Task: estimate the DFT-r2SCAN result for Ca2AuGa3 (Cm, #8).
Answer: lattice constant a 10.60 Å, lattice constant b 4.444 Å, lattice constant c 7.261 Å, density 6.372 g/cm³, mean distance to the nearest neighbour 2.770 Å and β of the conventional cell 132.2 °

Task: estimate the DFT-PBEsol result for Gd5Si3 (P63/mcm, #193).
Answer: lattice constant a 8.492 Å and lattice constant c 6.266 Å
Measurements on Gd5Si3 (P63/mcm) find a = 8.513, c = 6.421 Å (diffraction).